Simulation summary

When triclinic C34H38N4O2 (space group P-1) is calculated with r2SCAN+rVV10 shifted to the HSE06 gap, the photon energy at which the direct absorption coefficient reaches 10 μm⁻¹ is 1.79 eV.
When C-site Er in 4H-SiC (at (0, 0, 0.19) on Wyckoff site 2a, growth optimized to form this defect) is calculated with r2SCAN with HSE06 band edges (remark: further charges may be stable), the defect formation energy at the valence band maximum (q = +3) is 5.88 eV, the defect formation energy at the valence band maximum (q = +2) is 7.14 eV, the defect formation energy at the valence band maximum (q = +1) is 9.22 eV, the defect formation energy at the valence band maximum (q = 0) is 11.89 eV and the defect formation energy at the valence band maximum (q = -1) is 14.47 eV.
We ran r2SCAN shifted to the HSE06 gap on Cs3AmSb2O6 (space group P-3m1) and found that its photon energy at which the direct absorption coefficient reaches 1 μm⁻¹ is 3.08 eV, its calculated absorption threshold measured from the band-gap energy is 0.16 eV, its photon energy at which the direct absorption coefficient reaches 10 μm⁻¹ is 3.11 eV, its α_dir(589 nm) is 0.00 per μm and its ideal solar cell efficiency for a 0.5 μm thick absorber with direct absorption only is 1.6 %.
When CuInSiTe4 (space group I-4) is calculated with r²SCAN (remark: signs depend on the cell's orientation), the second-harmonic generation coefficient d14 is 93.3 pm/V and the second-harmonic generation coefficient d31 is 60.3 pm/V.
We ran HSE06 with spin-orbit coupling where it matters, averaged at 300 K, over all directions on monoclinic As1 Na1 S4 Sr2 Y2 (space group C2/m) (carriers: holes) and found that its direction-averaged hole mass from HSE06 is 0.67 mₑ.
When orthorhombic Ag5 Al1 (space group Pmmn) is calculated with r²SCAN, the plasma frequency is 7.55 eV, the rms Fermi velocity ⟨v_F²⟩^(1/2) is 11.6 ×10⁵ m/s, the λ × ρ_0 is 10.5 ×10⁻¹⁶ Ω m², the ω_p,min is 7.23 eV, the plasma frequency along the direction where it is highest is 8.09 eV and the ρλ along the most favorable axis is 9.17 ×10⁻¹⁶ Ω m².
When monoclinic Br1 I2 Na1 Sr1 (space group P2_1/m) is calculated with r2SCAN+rVV10, the Na-site V_zz is 0.137 ×10²¹ V/m², the EFG asymmetry parameter η at the Na site is 0.22, the magnitude of the Na quadrupole coupling constant is 0.345 MHz, the highest Na NQR frequency is 0.174 MHz, the Sr-site V_zz is 2.17 ×10²¹ V/m² and the EFG asymmetry parameter η at the Sr site is 0.43.
We ran r2SCAN+U on a learned potential's paths on Y migration by the vacancy mechanism in Y5Mo2O12 (space group C2) (charge: 3, path: the easiest that leads in all three directions) and found that its 3D migration barrier is 3.42 eV.
When SrAu9Al3 (space group C2/m) is calculated with r²SCAN, the Bader volume averaged over Sr sites is 17.1 Å^3, the Bader volume averaged over Au sites is 22.3 Å^3 and the Bader volume averaged over Al sites is 6.8 Å^3.
We ran rigid-ion Morse (force field) on ilmenite-type ZnSiO3 and found that its volume is 9.1 Å^3/atom. In the lab, ZnSiO3 (C2/c) shows a volume of 11.05 Å³/atom (diffraction).
When tetragonal Cr3 N1 Pd1 (space group P-4m2) is calculated with r²SCAN, the N-site V_zz is 1.52 ×10²¹ V/m², the EFG asymmetry parameter η at the N site is 0.00, the magnitude of the N quadrupole coupling constant is 0.753 MHz and the highest N NQR frequency is 0.565 MHz.
When rhombohedral Ca3 Pd2 (space group R-3) is calculated with r²SCAN, the C15 is -1.6 GPa.